Simulation summary

Task: estimate the r²SCAN result for CaCdF4 [R-3m].
Answer: cell volume per atom 13.2 A^3/atom

Task: estimate the r²SCAN result for Ba₂Rh₉In₇ [P6mm] (spin-unpolarized).
Answer: cell volume per atom 20.9 A^3/atom

Q: What does PET-MAD-S 1.6 (machine-learned potential) give for 2H-silicon carbide (at 5 GPa)?
A: The cell volume per atom is 10.1 A^3/atom.
In the lab, SiC (P63mc) at ambient pressure shows a volume of 10.34 Å³/atom (diffraction).

Q: What does GGA-PBEsol give for Heusler LuPd₂Sn?
A: The cell volume per atom is 18.1 A^3/atom.
When it is measured, the volume is 18.34 Å³/atom (diffraction).

Q: What does r²SCAN+U give for NaFePdF₆ [P312]?
A: The cell volume per atom is 13.5 A^3/atom.

Task: estimate the r²SCANh result for Ca2LaH7 [Imm2].
Answer: cell volume per atom 12.4 A^3/atom

Q: What does GGA-PBE give for HoAu₃ [Pm-3m]?
A: The cell volume per atom is 20.4 A^3/atom.
In the lab, HoAu3 (Pmmn) shows a volume of 19.13 Å³/atom (diffraction).

Task: estimate the r²SCAN+rVV10 result for LiBiTe₂ [I4₁/amd].
Answer: cell volume per atom 29.6 A^3/atom

Task: estimate the PET-OMAD-S (machine-learned potential) result for Li₂AgSn [F-43m].
Answer: cell volume per atom 17.0 A^3/atom
In the lab, Li2AgSn (F-43m) shows a volume of 17.58 Å³/atom (diffraction).

Task: estimate the LDA result for ScAl2 [I41/amd].
Answer: cell volume per atom 17.2 A^3/atom

Q: What does r²SCAN+U give for MnFeF₅ [Cc]?
A: The cell volume per atom is 11.9 A^3/atom.

Task: estimate the PET-OMAD-S (machine-learned potential) result for HfTaO₄ [I-4m2] (at 12 GPa).
Answer: cell volume per atom 12.2 A^3/atom

Task: estimate the r²SCAN result for U₂RhC₂ [I4/mmm].
Answer: cell volume per atom 15.2 A^3/atom

Q: What does GGA-PBE give for platinum diphosphide [C2/c]?
A: The cell volume per atom is 17.2 A^3/atom.
When PtP2 (Pa-3) is measured, the volume is 15.40 Å³/atom (diffraction).

Q: What does r²SCAN give for α-diplatinum silicide (at 6 GPa)?
A: The cell volume per atom is 15.1 A^3/atom.
As measured, Pt2Si (I4/mmm) at ambient pressure has a volume of 15.49 Å³/atom (diffraction).

Task: estimate the GGA-PBEsol result for C15 SrIr₂.
Answer: cell volume per atom 18.6 A^3/atom

Task: estimate the GGA-PBEsol result for Sc₂CuAl₃ [R-3m].
Answer: cell volume per atom 16.8 A^3/atom

Task: estimate the r²SCAN+rVV10 result for Cs2LaTe2Cl [P-3m1].
Answer: cell volume per atom 42.3 A^3/atom

Task: estimate the r²SCAN result for zinc orthostannate [Pbam].
Answer: cell volume per atom 11.6 A^3/atom

Task: estimate the EAM (force field) result for D019 trititanium aluminide (at 1.5 GPa).
Answer: cell volume per atom 17.0 A^3/atom
Measurements on Ti3Al (P63/mmc) at ambient pressure find a volume of 16.72 Å³/atom (300 K, diffraction).

Q: What does r²SCAN+rVV10 give for Rb₂NaSbCl₆ [I4/m]?
A: The cell volume per atom is 29.1 A^3/atom.

Task: estimate the r²SCAN+rVV10 result for CdAuSn [P6₃/mmc].
Answer: cell volume per atom 21.7 A^3/atom

Task: estimate the GGA-PBEsol result for HfMo₃N₄ [P-6m2].
Answer: cell volume per atom 10.2 A^3/atom

Task: estimate the GGA-PBEsol result for CdZn2Se3 [I-4m2].
Answer: cell volume per atom 24.3 A^3/atom

Task: estimate the GGA-PBEsol result for BaSr₃Te₄ [Pm-3m].
Answer: cell volume per atom 37.7 A^3/atom

Q: What does r²SCAN+rVV10 give for TaSCl [R3m]?
A: The cell volume per atom is 19.2 A^3/atom.

Task: estimate the r²SCAN result for LaCuAl₃ [I4mm].
Answer: cell volume per atom 19.6 A^3/atom

Q: What does GGA-PBE give for TiV2CN2 [P-6m2]?
A: The cell volume per atom is 9.3 A^3/atom.

Q: What does r²SCAN+U give for NaMnF5 [C2/c]?
A: The cell volume per atom is 13.4 A^3/atom.

Task: estimate the r²SCAN result for WNiBe [Cmcm].
Answer: cell volume per atom 11.1 A^3/atom

Task: estimate the GFN1-xTB (tight binding) result for rock salt lead telluride.
Answer: cell volume per atom 30.2 A^3/atom
In experiments on it, the volume is 33.36 Å³/atom (120 K, diffraction).

Task: estimate the PET-OMat-S (machine-learned potential) result for gamma-VH2 [Fm-3m].
Answer: cell volume per atom 6.2 A^3/atom
Measurements on it find a volume of 6.49 Å³/atom (diffraction).